First-principles data

Al2 As1 Ga2 P1 Sb2 (Amm2) was studied in SevenNet-0 (machine-learned potential), where its volume per atom equals 25.8 A^3/atom. Within r2SCAN meta-GGA, α-AgSbS2 (C2/c) is found to have a volume per atom of 24.3 A^3/atom. Measurements on it find a volume of 23.17 Å³/atom (diffraction).